Sr2CaAu3Si6 (C2/m) / HSE06 / atomic volume: 21.2 Å³ per atom
CaO2 (Pna21), -2% biaxial strain in the (001) plane / r2SCAN+D3(BJ)-ATM / atomic volume: 12.0 Å³ per atom
SrCaSn2TeS3 (Pm) / r2SCAN+rVV10 / atomic volume: 28.0 Å³ per atom
zircon-type hafnium(IV) silicate / r²SCAN / atomic volume: 10.8 Å³ per atom; vs experiment: volume = 10.73 Å³/atom (diffraction)
Sc4Ir2Au (R-3m) / r²SCAN / atomic volume: 19.2 Å³ per atom
FrSb2Se4 (P-1) / r2SCAN+rVV10 / atomic volume: 31.7 Å³ per atom
Sn3GeTe4 (Fmmm) / GAM / atomic volume: 34.8 Å³ per atom
CaYSe2 (R-3m) / r2SCAN+rVV10 / atomic volume: 24.4 Å³ per atom